Calculated properties

Task: estimate the r²SCAN+rVV10 result for Na₃Sr₃GaAs₄ (#186).
Answer: average volume per atom 27.1 A^3/atom
When it is measured, the volume is 27.33 Å³/atom (diffraction).

Task: estimate the DFT-r2SCAN result for a neutral Sn-on-K antisite in K2TaSnO6 (Fm-3m) (30-atom cell).
Answer: average outward breathing displacement of the defect's nearest neighbours -0.102 Å and maximum host-atom displacement 0.704 Å

Task: estimate the r²SCAN+rVV10 result for BaSrSb2 (Cm).
Answer: Ba 5d partial density of states at the Fermi level per eV per Ba atom 0.085, Sr 4d partial density of states at the Fermi level per eV per Sr atom 0.081, Sb 5s partial density of states at the Fermi level per eV per Sb atom 0.013 and Sb 5p partial density of states at the Fermi level per eV per Sb atom 0.13

Task: estimate the a dielectric-dependent hybrid + SOC result for the BiAl₀.₇₅Sc₀.₂₅O₃/PbTiO₃ heterojunction, strained to BiAl₀.₇₅Sc₀.₂₅O₃ (001).
Answer: valence band discontinuity ΔE_v (positive if higher in BiAl₀.₇₅Sc₀.₂₅O₃) -0.267 eV, calculated bandgap of BiAl₀.₇₅Sc₀.₂₅O₃ 3.084 eV and calculated bandgap of PbTiO₃ 2.242 eV

Q: What does DFT-r2SCAN give for the (001) surface of Fe3Co4 (I4/mmm)?
A: The surface energy σ is 2.79 J/m^2.

Task: estimate the HSE06 + SOC result for mobile electrons in K₃SiTe₃ (#12).
Answer: absolute Seebeck coefficient S(T = 300 K) at doping level N = 1e+18 cm⁻³ -483 uV/K, absolute Seebeck coefficient S(T = 300 K) at doping level N = 1e+19 cm⁻³ -288 uV/K, absolute Seebeck coefficient S(T = 300 K) at doping level N = 1e+20 cm⁻³ -120 uV/K and absolute Seebeck coefficient S(T = 300 K) at doping level N = 1e+21 cm⁻³ -28 uV/K

Q: What does DFT-r2SCAN give for W2Al2SO7 (Imm2)?
A: The formation enthalpy is -2.21 eV atom⁻¹.

Q: What does DFT-r2SCAN give for Ca₃SbBO₃ (#194) (at 300 K)?
A: The κ_L is 2.7 W m⁻¹ K⁻¹, the lattice contribution to thermal conductivity in the isotopically pure limit is 2.8 W m⁻¹ K⁻¹, the lattice thermal conductivity κ_L for 100 nm grains is 2.0 W m⁻¹ K⁻¹, the lattice thermal diffusivity is 1.6 mm²/s, the constant-volume heat capacity is 1.75 MJ/(m³ K) and the heat-capacity-weighted anharmonic linewidth (% of frequency) is 4.2.

Q: What does r²SCAN shifted to the HSE06 gap give for Ag₄MgF₆ (#128)?
A: The calculated absorption threshold measured from the band-gap energy is 1.04 eV, the photon energy at which the direct absorption coefficient reaches 10 μm⁻¹ is 5.03 eV, the direct absorption coefficient at 589 nm is 0.00 per μm and the theoretical maximum power conversion efficiency of a 0.5 μm thick solar cell from direct absorption is 1.1 %.

Q: What does HLE17 give for C₄H₅N₃Se (#2) (at 3 GPa)?
A: The calculated lowest direct bandgap is 3.551 eV.

Task: estimate the DFT-r2SCAN result for SrGaTaO₅ (#15).
Answer: elastic modulus c46 27.8 GPa

Task: estimate the DFT-PBEsol result for LuRhH6 (R-3m).
Answer: average volume per atom 7.6 A^3/atom

Q: What does DFT-r2SCAN give for AgZn₃ (#166)?
A: The transport spin polarisation P_t (negative for minority spin) is 0.00 %, the min. plasma freq. over all directions is 8.52 eV, the max. eigenvalue of the ω_p tensor is 8.76 eV, the resistivity scaling figure of merit ρ_0 × λ is 9.0 10⁻¹⁶ Ω m², the ρ_0λ along the optimal transport axis is 8.6 10⁻¹⁶ Ω m² and the ρλ figure of merit along the least favorable axis is 10.0 10⁻¹⁶ Ω m².

Q: What does PET-OMat-S (machine-learned potential) give for a Ge dopant on a Sb site (next to 3 Ag) in Ba₂AgAuSb₂ (#187) (1 in 8)?
A: The ΔE_sub is 1.16 eV.

Q: What does optB88-vdW give for Y₃Ir₂AgIn₃ (#189) (at 8 GPa)?
A: The electronic density of states near the Fermi level (within about 0.2 eV) is 0.641 states/eV per atom.

Task: estimate the HSE06 + SOC result for Ba₅Cd₂Sb₄O₂ (#12).
Answer: S (undoped, τ ∝ 1/DOS, 300 K) -126 uV/K, S (undoped, τ ∝ 1/DOS, 600 K) -162 uV/K and S (undoped, τ ∝ 1/DOS, 900 K) -184 uV/K

Q: What does DFT-r2SCAN give for B4 MgO?
A: The O 2p electron count per atom (filled states) is 5.5 and the mean energy of the filled oxygen 2p states measured from the valence band edge is -1.32 eV.

Task: estimate the DFT-r2SCAN result for Nb2Ni (I4/mcm).
Answer: superconducting energy gap 0.97 meV, spread in the pairing gap Δ 34 %, London penetration depth λ_L 67 nm, coherence length ξ 34 nm, phonon-enhanced Sommerfeld coefficient 15 mJ/(K² mol of formula units) and density of states at the Fermi level for both spins 1.17 per eV per atom

Q: What does DFT-r2SCAN give for TaPt₂ (#63)?
A: The average imaginary part of the interband relative permittivity (800–2500 nm) is 7.0.

Task: estimate the r²SCAN+rVV10 result for C₁₀H₁₀Cl₂N₂ (#2).
Answer: hole effective mass m_h* at 4° to the [110] axis 4.7 mₑ, hole effective mass m_h* at 2° to the [101] axis 12 mₑ and hole effective mass m_h* at 12° to the [11̄1̄] axis 24 mₑ

Task: estimate the r²SCAN+rVV10 result for Sr₂SiTe₂Se₂ (#11).
Answer: elastic modulus c46 -2.1 GPa

Q: What does DFT-r2SCAN give for Ba₂TbReO₆ (#225) (remark: With all its spins parallel, the crystal lies 12 meV per spin above this order in r2SCAN, which is far more than in the model. So its spins don't follow the model, and none of these values can be relied on)?
A: The mean local plus induced spin moment per Re atom is 1.85 μB.

Task: estimate the DFT-r2SCAN result for Na₂HfReO₆ (#87).
Answer: D(E_F) 0.24 per eV per atom

Q: What does DFT-r2SCAN give for Sr5Cu2In (I4/mcm)?
A: The CIELAB lightness L* is 82, the CIELAB a* is -4, the b* is 7 and the CIELAB chroma C* is 8.

Task: estimate the rev-vdW-DF2 result for PdGeTe4 (P2/m).
Answer: calculated band gap 0.00 eV

Q: What does r²SCAN with the coupling to phonons give for Y3As2Se (Immm)?
A: The electronic specific heat coefficient γ calculated with r2SCAN is 4.37 mJ/(mol K²).

Task: estimate the DFT-HSE06 result for Sr₂Fe₂OS₂F₂ (#139).
Answer: calculated band gap 3.03 eV

Q: What does r²SCAN+rVV10 give for Li₃TaSeS₃ (#160)?
A: The V_zz(Li) is -0.048 ×10²¹ V/m², the quadrupole asymmetry parameter for lithium is 0.27, the absolute value of eQV_zz/h at the lithium nucleus is 0.047 MHz, the highest zero-field quadrupole resonance frequency of the Li nuclei is 0.024 MHz, the V_zz(Ta) is 2.18 ×10²¹ V/m² and the quadrupole asymmetry parameter for tantalum is 0.00.

Q: What does r²SCAN+rVV10 give for Cmcm BaPd(010) on Pm-3m BaSnO3(100)?
A: The minimum distance across the interface d_min is 2.65 Å and the interfacial dipole shift is -1.53 eV.

Q: What does DFT-r2SCAN give for Cr₂ZnC (#194)?
A: The average volume per atom is 11.3 A^3/atom.

Q: What does r²SCAN+rVV10 with HSE06 band edges give for a Cl dopant on an O site in PtO₂N₂ (#166) (in equilibrium with the phases into which the crystal would decompose) (remark: further charges may be stable)?
A: The energy of formation for net charge +1 with the electron chemical potential at the VBM is 0.36 eV and the energy of formation for net charge 0 with the electron chemical potential at the VBM is 1.99 eV.

Task: estimate the DFT (LDA) result for UBi₂ (100) (#129) (4.4 Å film) (remark: not the ground state).
Answer: net spin moment 0.65 μB per atom